{"compound": "ordered Cd0.5Zn0.5Te", "space_group": "Cm, monoclinic", "method": "GW (G0W0@r2SCAN)", "theoretical min. direct gap [eV]": 2.04, "VBM quasiparticle weight Z": 0.78, "Z factor at the conduction band edge": 0.80, "theoretical SOC-corrected band gap [eV]": 1.79, "theoretical minimum vertical band gap in the presence of SOC [eV]": 1.79}
{"compound": "Tl2Hg3Te4", "space_group": "C2/c", "lab value": "optical gap = 0.9 eV (at an unstated temperature)", "method": "HSE06+D3", "theoretical min. direct gap [eV]": 1.07}
{"compound": "Ca2NbO6Tm", "space_group": "Imm2, orthorhombic", "method": "HSE", "remark": "4f levels left out", "theoretical min. direct gap [eV]": 4.66}
{"compound": "SrZnO2", "space_group": "Pnma", "lab value": "SrZnO2 (Pnma): band gap = 3.95 eV (nanostructure, optical absorption edge)", "method": "r2SCANh", "theoretical min. direct gap [eV]": 3.67, "density [g cm⁻³]": 5.62, "E_compound − E_competing phases [meV per atom]": -13}